Calculations on B2Ga3NSb4 (R3m) with r²SCAN yield a volume of 21 Å³/atom. Calculations on BaSrTe2 (P4/mmm) with WC yield a volume of 39 Å³/atom. Calculations on Ag3AuCsP2Rb (Cm) with r²SCAN yield a volume of 32 Å³/atom. Calculations on Mn2V (Fd-3m) with MACE-MPA-0 (machine-learned potential) yield a volume of 12 Å³/atom. With GGA-PBEsol, we obtain for DyNaS2 (R-3m) ((11-20) biaxial strain, ε = +2%) a volume of 23 Å³/atom. With rVV10, we obtain for AsB3N2 (R32) a volume of 13 Å³/atom. Calculations on Pt5PdCo6 (Immm) with EAM (force field) yield a volume of 13 Å³/atom. Experiment gives SnTe (Fm-3m) a volume of 31.45 Å³/atom (diffraction). Calculations on SnTe (tin(II) telluride) (Pnma) with DFT-LDA yield a volume of 30 Å³/atom. With r2SCANh, we obtain for Ag15Al16LiS24Se8 (P1) a volume of 22 Å³/atom. With DFT-LDA, we obtain for AgPt (P-6m2) a volume of 15 Å³/atom. Calculations on Cl6Cs2Np (Fm-3m) with MACE-MPA-0+D3(BJ) (machine-learned potential) yield a volume of 33 Å³/atom. With HSE, we obtain for AlLu4Mg3 (P4/mmm) ((001) biaxial strain, ε = +1.2%) a volume of 25 Å³/atom.